First-principles data

[r²SCAN] Bi2SO10Te2 (space group C2/c, #15): E above hull = 0.0 meV atom⁻¹, cohesive energy (E_coh) = 4.04 eV per atom, D_calc = 6.41 g/cm^3, formation energy E_f calculated with spin–orbit coupling (SOC) = -1.263 eV per atom
[HSE] SnIr3Ti3Li3Si2 (space group Imm2, #44), (100) in-plane biaxial strain of +2.25%: computed minimum direct energy gap = 1.800 eV, energy relative to the unstrained structure = 15.09 meV atom⁻¹, half-trace of the in-plane stress tensor (compression negative) = 7.433 GPa
[r²SCAN] CuInS2 (copper indium disulfide) (space group Pnma, #62): V/N = 19.5 Å3/atom [experiment: CuInS2 (I-42d): volume 21.20 Å³/atom (diffraction)]
[r2SCAN with spin–orbit coupling] Ag3CsS2 (space group C2/m, #12): SOC-induced valence-band spin splitting = 0.00 meV, spin-splitting parameter α of the valence band = 0.00 eV Å, spin splitting of the conduction band = 0.00 meV, SOC-induced spin-splitting parameter α (conduction band) = 0.00 eV Å
[r2SCAN+rVV10] C20H12Cd3N14S6 (space group P-1): E above hull = 275 meV atom⁻¹, cohesive energy (E_coh) = 4.88 eV per atom, D_calc = 2.20 g/cm^3
[r²SCAN] Cu6Pd12Hf (space group R-3, #148): Bader partial charge averaged over Hf sites = 1.87 e, Bader partial charge averaged over Pd sites = -0.28 e, Bader partial charge averaged over Cu sites = 0.25 e
[r2SCAN+rVV10 with HSE06 band edges] SnSe(010) [Cmcm] with an YMg(100) [Pm-3m] overlayer (remark: this method failed a lab check: a barrier's change between two metals on one substrate): n-type SBH = -0.110 eV, p-type SBH = 0.599 eV
[r2SCAN with spin–orbit coupling] beta-sodium aluminum hexafluoride (space group Immm, #71), electrons: 900 K Seebeck coefficient when doped to 1e+18 carriers per cubic centimeter = -568 μV/K, 900 K Seebeck coefficient when doped to 1e+19 carriers per cubic centimeter = -371 μV/K, 900 K Seebeck coefficient when doped to 1e+20 carriers per cubic centimeter = -184 μV/K